First-principles data

* LiSrCaMg2AlN4 (space group P2/m, monoclinic): r2SCAN+U ΔSCF, scaled to measurement estimated E_abs (Ce³⁺, lowest 4f→5d) 1.62 eV
* La3Sc2Al3O12 (space group Ia-3d, cubic): r2SCAN+U ΔSCF, scaled to measurement estimated E_abs (Ce³⁺, lowest 4f→5d) 2.47 eV
* Na5Gd4Si4O16F (space group I-4): r2SCAN+U ΔSCF, scaled to measurement estimated E_abs (Ce³⁺, lowest 4f→5d) 3.81 eV
* Gd8Lu4Al17Si3O45N3 (space group P1), site: Gd1: PBEsol ΔSCF, scaled to measurement estimated E_abs (Ce³⁺, lowest 4f→5d) 2.08 eV
* BaCaW2O8 (space group C2/m, monoclinic): r2SCAN+U ΔSCF, scaled to measurement estimated E_abs (Ce³⁺, lowest 4f→5d) 3.57 eV
* NaLiGd2Mg2Si2O8F4 (space group I41/acd, tetragonal): r2SCAN+U ΔSCF, scaled to measurement estimated E_abs (Ce³⁺, lowest 4f→5d) 2.91 eV
* RbLiBaCaH6 (space group F-43m, cubic): r2SCAN+U ΔSCF, scaled to measurement (remark: in a strongly distorted host) estimated E_abs (Ce³⁺, lowest 4f→5d) 2.15 eV
* LaMgBePN4 (space group P1, triclinic): r2SCAN+U ΔSCF, scaled to measurement estimated E_abs (Ce³⁺, lowest 4f→5d) 2.17 eV
* Cs2NaYBr6 (space group I4/m, tetragonal): r2SCAN+U ΔSCF, scaled to measurement estimated E_abs (Ce³⁺, lowest 4f→5d) 3.47 eV
* CsBaI3 (space group Pnma): r2SCAN+U ΔSCF, scaled to measurement estimated E_abs (Ce³⁺, lowest 4f→5d) 3.30 eV